| Formula | Symmetry | Method | Result | experiment |
|---|---|---|---|---|
| Ti-Al compound TiAl₂ | Cmmm | r2SCAN meta-GGA | volume per atom 15.7 Å^3/atom | volume 16.09 Å³/atom (diffraction) |
| Sr-Rh-Pd compound Sr₄RhPd | C2/c | r2SCAN meta-GGA | mean Sr Bader volume 26.6 Å^3; mean Rh Bader volume 40.9 Å^3; mean Pd Bader volume 51.8 Å^3 | - |